{"compound": "ordered Ga0.25Al0.75Sb", "space_group": "P-43m", "system": "substitutional Si on the Al site", "method": "r2SCAN+rVV10 with HSE06 band edges", "trap level E_t − E_v (+1/0) [eV]": 1.11, "trap depth E_c − E_t (+1/0) [eV]": 0.01}
{"compound": "NbTi2N3", "space_group": "Immm", "method": "r2SCAN meta-GGA", "real part of the dielectric function at 633 nm": -16, "imaginary part of the dielectric function at 633 nm": 4.7}
{"compound": "In2Ni2La", "space_group": "C2/m", "method": "RPA on RPBE's orbitals, for r2SCAN+rVV10's lowest face", "γ_RPA [J/m^2]": 1.10}
{"compound": "ordered Mg0.5Zn0.5Pd3", "space_group": "P4/mmm", "method": "r2SCAN meta-GGA", "mean imaginary dielectric constant ε₂ due to interband transitions at wavelengths of 800 to 2500 nm": 37}
{"compound": "SbN2Te2", "space_group": "C2/m", "method": "r2SCAN+rVV10", "elastic stiffness constant C44 [GPa]": 4.0, "elastic stiffness constant C55 [GPa]": 1.9, "elastic stiffness constant C66 [GPa]": 11.6, "elastic stiffness constant C15 [GPa]": 1.1, "elastic stiffness constant C25 [GPa]": -1.2, "elastic stiffness constant C35 [GPa]": 0.2}
{"compound": "Ta2NiAl3", "space_group": "R-3m", "method": "PET-OMat-S (machine-learned potential)", "ΔE_f [eV/atom]": -0.46}
{"compound": "V2Rb3F7", "space_group": "I4/mmm", "method": "r2SCAN+U", "⟨μ_spin(V)⟩ including induced moments [Bohr magnetons]": 3}
{"compound": "P-3m1 HfS2(0001) on F-43m BN(100), fit 2", "method": "r2SCAN+rVV10 with HSE06 band edges", "E_v(HfS2) - E_v(BN) [eV]": -0.186, "E_c(HfS2) - E_c(BN) [eV]": -4.13}
{"compound": "Tl(10-10)/Rh2O3(010)", "method": "r2SCAN+rVV10 with HSE06 band edges", "remark": "this method failed a lab check: a barrier's change between two metals on one substrate", "n-type Schottky barrier height [eV]": 1.16, "p-type Schottky barrier height [eV]": 1.40}
{"compound": "o-Ni4B3", "method": "B3LYP", "ΔE_f [eV/atom]": -0.16, "lab value": "formation enthalpy = -179.1 kJ/mol (orthorhombic, 298 K)"}
{"compound": "Co0.74Cr0.05B0.21 metallic glass", "method": "r2SCAN meta-GGA", "remark": "a learned potential made the glass", "phonon heat capacity C_v(500 K) in the harmonic approximation [J g⁻¹ K⁻¹]": 0.486, "phonon heat capacity C_v(600 K) in the harmonic approximation [J g⁻¹ K⁻¹]": 0.494}
{"compound": "β-gallium(III) oxide", "system": "Si hopping between interstitial positions, net charge +4", "method": "RPA+ on r2SCAN's orbitals", "remark": "In r2SCAN a form with the displaced host atom further from the guest, or the host further rearranged, lies up to 0.2 eV below the lowest compact form; this method missed its lab check", "E_mig for diffusion along [0 0 1] [eV]": 1.28}
{"compound": "AlVO4 (aluminium vanadate)", "space_group": "P-1", "method": "r2SCAN, of the electrons alone, at long wavelengths", "double refraction": 0.026, "refractive index n": 1.901}
{"compound": "SnGe4S4Te", "space_group": "R3m", "system": "(11-20) surface, 5.8 Å film", "method": "r2SCAN meta-GGA", "VBM depth below vacuum [eV]": 4.77}
{"compound": "Mo2W2V", "space_group": "C2/m", "method": "r2SCAN meta-GGA", "average volume per atom [Å^3/atom]": 15.3}
{"compound": "InZr4C2Se", "space_group": "P-6m2", "system": "neutral vacancy on the In sublattice, 32-atom supercell, referenced to the pure elements", "method": "r2SCAN meta-GGA", "formation energy E_f [eV]": 2.84}
{"compound": "Ti2HfSi2", "space_group": "P4/mbm", "method": "r2SCAN meta-GGA", "unscreened Drude plasma frequency ħω_p [eV]": 3.80, "lowest principal unscreened plasma frequency [eV]": 3.10, "lowest-energy plasmon [eV]": 18.61, "absorptance averaged over the solar spectrum in the opaque limit [%]": 47, "daylight transmission at 10 nm thickness [%]": 26, "width of the energy range where the principal components of Re ε differ in sign [eV]": 0.00}
{"compound": "CuPdYLa", "space_group": "F-43m", "method": "r2SCAN meta-GGA", "electronic DOS at the Fermi energy [per eV per atom]": 0.75}
{"compound": "Mg4Ge3Se5Te2", "space_group": "R3m", "system": "-2% (0001) biaxial strain", "method": "HSE06 hybrid DFT", "average volume per atom [Å^3/atom]": 22.1}
{"compound": "LiCuVO4", "space_group": "Imma", "method": "r2SCAN+D4", "remark": "in its own antiferromagnetic order", "total magnetic moment per atom [μ_B/atom]": 0.00, "lab value": "saturation moment per atom = 0.1643 μB (single crystal, in a saturating field, along c, 1.3 K, pulsed-field magnetisation)"}
{"compound": "SnS2 (tin(IV) sulfide)", "space_group": "R-3m", "method": "r2SCAN+rVV10", "combined compliance S11 + S12 (0 K) [1/TPa]": 6.24, "S13 at 0 K [1/TPa]": -2.49, "S33 at 0 K [1/TPa]": 39.0}
{"compound": "TiPd5Sb", "space_group": "P4/mmm", "method": "WC", "D(E) averaged from about 0.2 eV below to about 0.2 eV above E_F [states/eV per atom]": 0.498}
{"compound": "Ir2W", "space_group": "Pbcm", "method": "r2SCAN meta-GGA", "current spin polarisation (positive for majority spin) [%]": 0.00, "smallest principal value of the plasma frequency tensor [eV]": 2.70, "highest Drude plasma frequency along any direction [eV]": 3.59, "resistivity–mean free path product [10⁻¹⁶ Ω m²]": 18.5, "best-axis ρλ product [10⁻¹⁶ Ω m²]": 13.6, "product of bulk resistivity and mean free path along the least favourable axis [10⁻¹⁶ Ω m²]": 24.7}
{"compound": "CaCoGe3", "space_group": "I4mm", "method": "r2SCAN meta-GGA", "reflectance at 450 nm [%]": 56, "reflectance at 550 nm [%]": 53, "reflectance at 633 nm [%]": 55, "reflectance at 650 nm [%]": 55}
{"compound": "MgCd2Zn3Te6", "space_group": "Pmm2", "method": "DFT (PBEsol)", "remark": "doubtful", "ε_∞ (isotropic average)": 8.354, "direction-averaged lattice contribution to the thermal conductivity at room temperature [W m⁻¹ K⁻¹]": 4.714, "κ_l,avg (300 K, no isotope scattering) [W m⁻¹ K⁻¹]": 4.813, "n_∞ (orientational average)": 2.890}
{"compound": "Ta2Sr4O9", "space_group": "P6_3/m", "system": "Sr self-interstitial", "method": "r2SCAN with HSE06 band edges", "remark": "further charges may be stable", "ZPL for capture of a valence-band hole (initial charge state +1) [eV]": 3.81, "relaxation energy for hole capture in charge state +1 [eV]": 1.10, "mean phonon energy of the q → q + 1 hole-capture transition with q = +1 [meV]": 65, "lower limit of the Huang-Rhys parameter for hole capture at q = +1": 16.8, "classical barrier height E_b for nonradiative h⁺ capture at q = +1 [eV]": 1.68, "PL band maximum ħω_max for radiative capture of a VBM hole in charge state +1 [eV]": 2.72}
{"compound": "Sr2Ca3P4", "space_group": "P21/c", "system": "holes", "method": "r2SCAN + SOC", "remark": "The undoped crystal's own electrons and holes change the coefficient by 10 μV/K or more up to 10¹⁹ per cm³ at 900 K, and the second set's often at heavier doping and lower temperature too. Those values hang on the gap, and on giving electrons and holes the same relaxation time. r2SCAN usually makes a gap too narrow. HSE06 gives these bands a gap of 1.53 eV", "maximum PF/τ at room temperature [×10¹⁰ W/(m K² s)]": 16, "maximum PF/τ at 600 K [×10¹⁰ W/(m K² s)]": 31, "maximum PF/τ at 900 K [×10¹⁰ W/(m K² s)]": 35}
{"compound": "PdThLiGe2", "space_group": "I-4m2", "method": "r2SCAN meta-GGA", "total DOS at the Fermi energy calculated with SOC [per eV per atom]": 0.25}
{"compound": "HgCd4S3Te2", "space_group": "R3m", "system": "[11-20], [1-100] shear strain component = +6.75%", "method": "PET-OMat-S (machine-learned potential)", "remark": "without LO-TO splitting", "highest Γ-point phonon frequency [cm^-1]": 270}
{"compound": "RhPt9Al2", "space_group": "P4/mmm", "method": "r2SCAN meta-GGA", "total DOS at the Fermi energy calculated with SOC [per eV per atom]": 0.97, "cohesion energy calculated with SO coupling [eV/atom]": 5.35}
{"compound": "Pb3SeTe2", "space_group": "P-3m1", "method": "evGW0@PBEsol", "calculated VBM–CBM gap [eV]": 1.02}
{"compound": "Ga4Ir3La", "space_group": "P4/mmm", "method": "r2SCAN meta-GGA", "λ at the reflectance dip [nm]": 690, "reflectivity at the dip [%]": 52}